{"compound": "antiperovskite InNi3N", "method": "r2SCAN+SOC", "remark": "The undoped crystal's own electrons and holes change the coefficient by 10 μV/K or more up to 10²¹ per cm³ at 300 K, up to 10²¹ at 600 K and up to 10²¹ at 900 K, and the second set's often at heavier doping and lower temperature too. Those values hang on the overlap, and on giving electrons and holes the same relaxation time. r2SCAN can close a real gap. HSE06 gives these bands no gap", "undoped conductivity over relaxation time (300 K) [×10¹⁸ per Ω m s]": 180, "undoped conductivity over relaxation time (600 K) [×10¹⁸ per Ω m s]": 180, "undoped conductivity over relaxation time (900 K) [×10¹⁸ per Ω m s]": 180}
{"compound": "GaAu2Mn", "space_group": "Pmmm, orthorhombic", "method": "MACE-MPA-0 (machine-learned potential)", "remark": "doubtful: it relaxed to a cell whose proportions differ from the given one's by over 8%", "bulk modulus [GPa]": 97}
{"compound": "AlOs4FeB2", "space_group": "P-6m2, hexagonal", "method": "DFT-r2SCAN", "shear modulus [GPa]": 158, "Young's modulus [GPa]": 401}
{"compound": "Hf2ScNaS6", "space_group": "P-31m, trigonal", "method": "DFT-r2SCAN", "energy of formation [eV/atom]": -1.89}
{"compound": "Cu3Mn3S8", "space_group": "R-3m", "method": "DFT-HSE06", "calculated band gap [eV]": 0.00}
{"compound": "LiBaAs", "space_group": "P-6m2", "method": "r2SCAN+rVV10", "elastic constant (C11) [GPa]": 80.5, "elastic constant (C12) [GPa]": 21.7, "elastic constant (C13) [GPa]": 13.5, "elastic constant (C33) [GPa]": 85.2, "elastic constant (C44) [GPa]": 19.1}
{"compound": "Ga2InSbAs4", "space_group": "Pmm2, orthorhombic", "system": "constrained to the InGa2AlAs4 lattice", "method": "MACE-MPA-0 (machine-learned potential)", "remark": "without LO-TO splitting", "top optical phonon [cm-1]": 279}
{"compound": "ScRh3O6", "space_group": "Pc", "method": "DFT-r2SCAN", "density [g/cm³]": 6.88, "energy above competing phases [meV/atom]": 23, "cohesive energy [eV/atom]": 5.35}
{"compound": "Zn10Rh18FeB8", "space_group": "P4/mbm, tetragonal", "method": "DFT-r2SCAN", "site moments (Fe) [μB]": 3.42}
{"compound": "Ga2Si2O7", "space_group": "P21/c, monoclinic", "system": "V_O, at (0.3, 0.51, 0.15), Wyckoff 4e, for the growth condition that minimizes the defect's E_f", "method": "r2SCAN with HSE06 band edges", "remark": "further charges may be stable", "formation energy with Fermi level in mid gap [eV]": 0.90}
{"compound": "In2Ni", "space_group": "P4/mmm, tetragonal", "method": "WC", "density of states within about 0.2 eV of the Fermi level [states/eV per atom]": 0.530, "mean Fermi velocity [10⁵ m/s]": 7.202}
{"compound": "SrCu5Ga7", "space_group": "Imm2", "method": "DFT-r2SCAN", "energy of formation [eV/atom]": -0.20}
{"compound": "LaNiSn", "space_group": "P-62m", "experiment": "LaNiSn (Pnma): band gap 0 eV (a metal, no gap)", "method": "DFT-PBEsol", "calculated band gap [eV]": 0.00}
{"compound": "CaRa2SeO6", "space_group": "Fm-3m, cubic", "system": "(110) face, 8.8 Å thick film", "method": "DFT-r2SCAN", "mean distance to the nearest neighbour [Å]": 2.059, "distance between the film's outermost nuclei [Å]": 8.285, "shortest distance between two atoms [Å]": 1.725}
{"compound": "Ce2PbCs2Se6", "space_group": "C2/m, monoclinic", "method": "r2SCAN+rVV10", "field gradient Vzz (Cs) [×10²¹ V/m²]": -9.75, "field gradient's asymmetry (Cs)": 0.33, "quadrupole coupling size (Cs) [MHz]": 0.809, "highest NQR line (Cs) [MHz]": 0.171, "field gradient Vzz (Pb) [×10²¹ V/m²]": -2.54, "field gradient's asymmetry (Pb)": 0.38}
{"compound": "rhombohedral NaYS2(0001) on top of hexagonal MoTe2(0001)", "method": "r2SCAN+rVV10", "work of separation [J/m²]": 0.260, "shortest distance across [Å]": 3.03, "interface dipole [eV]": -0.561}